Crystal; Symmetry; Theory; Result; experiment
YbMn2Sb2; P-3m1; r2SCAN+rVV10; compression modulus 51 GPa; bulk modulus = 42.17 GPa (single crystal, single-crystal XRD in a diamond anvil cell)
KNa₃Au₂Sb₂; Pm; r2SCAN+rVV10; "effective electron mass in the b direction 0.11 mₑ; electron effective mass in a direction tilted 5 degrees from the perpendicular to the ab plane 0.39 mₑ; effective electron mass at 5° to the a direction 0.96 mₑ"; -
MnInBr₂Cl; P2₁/m; r2SCAN+U+rVV10 shifted to the HSE06 gap; "index of refraction at 20° to the a-axis for a wavelength of 589 nm 2.11; refractive index at 589 nm at 34° to the c axis 2.15; RI at 589 nm (along b) 2.19"; -
Nd2Tc2O7; Fd-3m; r2SCAN; "m*_DOS (electrons) 3.5 mₑ; N_c at room temperature 1.6e+20 cm⁻³; energy difference from the first conduction band to the next with the same spin 0.00 eV; hole effective mass 3.9 mₑ; effective hole mass for density of states calculations 3.5 mₑ; effective density of states at the valence band edge at room temperature 1.6e+20 cm⁻³"; -